First-principles data

With r2SCAN, we obtain for La₉Ni₅O₁₉ (lanthanum nickel oxide) (space group Pmma, #51) a density of 7.08 g/cm³, an energy above competing phases of 2 meV/atom, a cohesive energy of 6.31 eV/atom and a states at Fermi level of 0.10 per eV per atom.
With r2SCAN+rVV10 with HSE06 band edges, we obtain for the Ca₃BiN(110)/SrF₂(110) heterojunction a valence offset (film less substrate) of 7.39 eV and a conduction offset (film less substrate) of -0.970 eV.
Calculations on Nb on Ag's site in Rb2AgNbS4 (space group Fddd) with r2SCAN+rVV10 with HSE06 band edges yield a transition level above valence band (+1/0) of 1.28 eV, a transition level below conduction band (+1/0) of 1.85 eV, a transition level above valence band (0/-1) of 2.91 eV and a transition level below conduction band (0/-1) of 0.22 eV.
With r2SCAN, we obtain for intermetallic Zr₂RuGa₈ (space group P4/mmm, #123) a reflectance (450 nm) of 54 %, a reflectance (550 nm) of 50 %, a reflectance (633 nm) of 54 % and a reflectance (650 nm) of 54 %.
Calculations on the (213) surface of D022 HfAl3 (space group I4/mmm) with r2SCAN yield a surface energy of 1.80 J/m².
Calculations on the O 1s core level of molybdenum(III) oxide (space group R3̄c, #167) with r2SCAN+U yield a binding energy from the valence band top of 529.63 eV.
With r2SCAN+rVV10, we obtain for Hg3SiO2F6 (space group P-3m1) a field gradient Vzz (F) of 12.4 ×10²¹ V/m² and a field gradient's asymmetry (F) of 0.23.
With PBEsol, we obtain for InAl4Sb5 (space group Imm2) a hole mass (harmonic mean over directions) of 0.162 m_e, a shear modulus (Hill average) of 27.20 GPa, a Young's modulus (Hill average) of 69.37 GPa, a Poisson's ratio (Hill average) of 0.275 and a Vickers hardness (empirical estimate) of 4.107 GPa.
With Stillinger-Weber (force field), we obtain for ordered ZnS₀.₅Se₀.₅ (space group I4̄2d, #122) a volume of 21.5 Å³ per atom.
With r2SCAN with HSE06 band edges, we obtain for chlorine replacing oxygen (Cl_O) in alpha-zirconium tungstate (at (0.48, 0.48, 0.48) on Wyckoff site 4a, growth optimized to form this defect) (remark: further charges may be stable) a formation energy with Fermi level at valence band top (charge +1) of -2.87 eV and a formation energy with Fermi level at valence band top (charge 0) of 1.01 eV.
Calculations on ScB12 (space group Fm-3m) with r2SCAN yield an energy of formation of -0.23 eV per atom.
With r2SCAN, we obtain for IrPt5 (space group C2/m) a mean Bader basin volume (Ir) of 14.7 Å³ and a mean Bader basin volume (Pt) of 15.2 Å³.
Calculations on LaAlTa₂O₈ (lanthanum aluminum tantalum oxide) (space group Cmmm, #65) with rSCAN (remark: doubtful: it includes the strain energy of another functional's geometry) yield an energy of formation of -3.17 eV per atom.
With r2SCAN+rVV10, we obtain for Rb₃Hg₂Cl₇ (rubidium mercury chloride) (space group I4/mmm, #139) a volume of 30.3 Å³ per atom.
With r2SCAN, we obtain for TiSi3NbC5 (space group P3m1) (-1% uniaxial strain along [0001]) a lattice constant a of 3.191 Å, a lattice constant c of 13.18 Å, a density of 4.075 g/cm³, a mean distance to the nearest neighbour of 1.923 Å, a shortest distance from Nb to its first shell of neighbours of 2.015 Å and a longest distance from Nb to its first shell of neighbours of 2.158 Å.
In experiments on SrCrO4 (P21/c), the volume is 14.26 Å³/atom (diffraction). With r2SCAN, we obtain for monazite-type strontium chromate a volume of 14.3 Å³ per atom.
Calculations on In₄AlN₂As₃ (space group R3m, #160) with r2SCAN yield a volume of 21.7 Å³ per atom.
In the lab, YVO4 (I41/amd) shows a highest zone-centre phonon of 891.1 cm⁻¹ (Raman). With r2SCAN, we obtain for yttrium orthovanadate (space group P4/nbm, #125) (remark: without LO-TO splitting) a top optical phonon of 817 cm⁻¹.
With r2SCAN, we obtain for Mg2Ag3Al (space group Cmmm) a bulk modulus of 81 GPa.
Calculations on Tl2MnNp2S6 (space group C2/m) with r2SCAN+rVV10 shifted to the HSE06 gap yield a refractive index at long wavelengths of 2.57, an electronic permittivity of 6.60, a refractive index at 589 nm of 2.97, a birefringence at long wavelengths of 0.132, a birefringence at 589 nm of 0.456 and an onset of direct absorption at 1 per μm of 2.03 eV.
Calculations on Sr₃Al₂As₄ (strontium aluminum arsenide) (space group C2/c, #15) with HSE06+SOC yield a undoped Seebeck coefficient (best conducting, 900 K) of 590 μV/K, a undoped Seebeck coefficient (second, 900 K) of -169 μV/K and a undoped Seebeck coefficient (third, 900 K) of -68 μV/K.
Calculations on the scandium–hydrogen complex (Sc_Hf–Hᵢ) in monoclinic hafnium oxide (space group P2₁/c, #14) with PBE0 yield a transition level above valence band (+1/0) of 0.71 eV and a transition level above valence band (0/-2) of 4.76 eV.
Calculations on HfMoSi2C4 (space group P3m1) with SevenNet-0 (machine-learned potential) yield a volume of 12.4 Å³ per atom.
With r2SCAN, we obtain for intermetallic La₂RhAgIn (space group P2₁/m, #11) a volume of 26.2 Å³ per atom.
Calculations on intermetallic La₂Co₂Al (space group Immm, #71) with HSE06 yield an elastic Debye temperature of 207.5 K.
Calculations on intermetallic ScGa₂ (space group Imma, #74) with r2SCAN yield an elongation of the equilibrium shape of 1.05, a flatness of the equilibrium shape of 1.148, a share of the equilibrium shape on its main form of face of 42 %, a mean surface energy of the equilibrium shape of 1.14 J/m², a formation energy of a 5 nm particle of -0.464 eV per atom and a sphericity of the equilibrium shape of 0.94.
Calculations on fluorine replacing sulfur (F_S) in RbPt₂S₃ (rubidium platinum sulfide) (space group R3̄m, #166) (growth conditions most conducive to defect formation) with r2SCAN with HSE06 band edges yield a formation energy with Fermi level in mid gap of 2.35 eV.
Calculations on PdSnS (space group Pca21) with HSE06+SOC yield a undoped Seebeck coefficient (c, 300 K) of -412 μV/K, a undoped Seebeck coefficient (c, 600 K) of -229 μV/K and a undoped Seebeck coefficient (c, 900 K) of -169 μV/K.
Calculations on oxygen replacing nitrogen (O_N) in zincblende aluminum nitride with r2SCAN with HSE06 band edges yield a transition level above valence band (+1/0) of 4.47 eV and a transition level below conduction band (+1/0) of 0.08 eV.
Calculations on 2H-niobium diselenide (space group P6₃/mmc, #194) with r2SCAN+rVV10 yield a rms displacement at 298 K (Nb, c) of 0.098 Å, a rms displacement at 298 K (Nb, perpendicular to c) of 0.073 Å, a rms displacement at 298 K (Se, c) of 0.093 Å and a rms displacement at 298 K (Se, perpendicular to c) of 0.086 Å.
Calculations on Ca₂NiVO₆ (calcium nickel vanadium oxide) (space group P2₁/m, #11) with r2SCAN+U yield a plasma frequency of 1.77 eV, a rms Fermi velocity of 2.88 ×10⁵ m/s, a resistivity times mean free path of 47.6 ×10⁻¹⁶ Ω m², a lowest plasma frequency of 1.61 eV, a highest plasma frequency of 1.90 eV and a resistivity times mean free path along best axis of 38.4 ×10⁻¹⁶ Ω m².
In experiments on TiC (Fm-3m), the C44 is 175 GPa. With SCAN, we obtain for rocksalt titanium carbide (space group Fm3̄m, #225) an elastic constant C33 of 541 GPa, an elastic constant C44 of 189 GPa and an elastic constant C66 of 189 GPa.